{"formula": "AgMg (110)/pentatitanium trisilicide (10−10) (Mn5Si3 structure) interface", "xc": "r2SCAN+rVV10", "interfacial work of separation [J/m2]": 2.19, "min(W_sep, 2γ_metal) [J/m2]": 2.18, "wetting angle [°]": 0, "interfacial distance [angstrom]": 2.09}
{"formula": "AsCsNa2O4", "sg": "I-42m, tetragonal", "xc": "HSE06", "calculated direct gap E_g^dir [eV]": 5.22}
{"formula": "a-Sn0.38Zn0.34In0.28O1.52", "xc": "r²SCAN", "remark": "a learned potential made the glass", "static dielectric constant ε_0": 15.1}
{"formula": "CoNd2O6Pt", "sg": "P21/c, monoclinic", "case": "for T = 600 K", "xc": "r2SCAN+U", "third-order force as a percentage of the second-order force for classical thermal displacements": 23, "four-phonon percentage of the total scattering rate of heat-carrying phonons": 9, "percentage contribution of tunneling to thermal conductivity": 18}
{"formula": "BaCa2PSb", "sg": "P4mm, tetragonal", "xc": "r2SCAN+rVV10", "rigidity modulus [GPa]": 11.8, "modulus of elasticity [GPa]": 31.2, "Poisson ratio": 0.32, "density ρ [g/cm3]": 3.26, "incompressibility K [GPa]": 27.8, "universal anisotropy": 2.1}
{"formula": "Al3Ca3Ge2Zn", "sg": "P-62m, hexagonal", "xc": "r²SCAN", "cell length a [angstrom]": 7.024, "c-axis lattice parameter [angstrom]": 4.380, "density ρ [g/cm3]": 3.655, "average nearest-neighbor distance ⟨d_NN⟩ [angstrom]": 2.808}
{"formula": "Fe13Ga3", "sg": "Amm2, orthorhombic", "xc": "r²SCAN", "remark": "metallic, and in good metals electrons carry most of the heat", "Pugh's ductility index (B/G)": 2.42, "longitudinal elastic wave velocity (v_l) [km/s]": 5.47, "shear wave velocity [km/s]": 2.82, "average sound speed v_avg [km/s]": 3.16, "Debye temperature [K]": 410, "minimum lattice thermal conductivity κ_min [W/(m·K)]": 1.2}
{"formula": "CoB (cobalt monoboride)", "sg": "Pnma, orthorhombic", "xc": "r2SCAN + spin-orbit coupling", "remark": "The undoped crystal's own electrons and holes change the coefficient by 10 μV/K or more up to 10²¹ per cm³ at 300 K, up to 10²¹ at 600 K and up to 10²¹ at 900 K, and the second set's often at heavier doping and lower temperature too. Those values, of which some even have their sign reversed, hang on the overlap, and on giving electrons and holes the same relaxation time. r2SCAN can close a real gap. HSE06 gives these bands a gap of 0.11 eV", "intrinsic c-axis conductivity per unit relaxation time (σ_c/τ) at room temperature [×10¹⁸ per Ω m s]": 11, "intrinsic c-axis conductivity per unit relaxation time (σ_c/τ) at T = 600 K [×10¹⁸ per Ω m s]": 21, "intrinsic c-axis conductivity per unit relaxation time (σ_c/τ) at T = 900 K [×10¹⁸ per Ω m s]": 34}
{"formula": "Y4RuBi", "sg": "C2/c", "xc": "r²SCAN", "orbital-resolved DOS at E_F for Y 4d (eV⁻¹ per Y atom)": 0.84, "orbital-resolved DOS at E_F for Ru 4d (eV⁻¹ per Ru atom)": 0.16, "orbital-resolved DOS at E_F for Bi 6s (eV⁻¹ per Bi atom)": 0.017, "orbital-resolved DOS at E_F for Bi 6p (eV⁻¹ per Bi atom)": 0.20}
{"formula": "Ba2Bi3In2", "sg": "C2/m, monoclinic", "xc": "r2SCAN+rVV10", "shortest In–Bi distance [angstrom]": 2.96, "shortest Ba–Bi distance [angstrom]": 3.58}
{"formula": "NaPO3", "sg": "P-1", "case": "at 300 K", "xc": "r²SCAN", "median group velocity of heat-carrying phonons along the direction of highest thermal conductivity [km/s]": 2.1}
{"formula": "NaGaO2", "sg": "Pna21", "measured": "quadrupole coupling 5.84 MHz (for Ga, for ⁶⁹Ga, by solid-state NMR, on a powder)", "xc": "r²SCAN", "abs(C_Q) for Ga [MHz]": 4.38, "highest NQR transition frequency for Ga [MHz]": 2.30}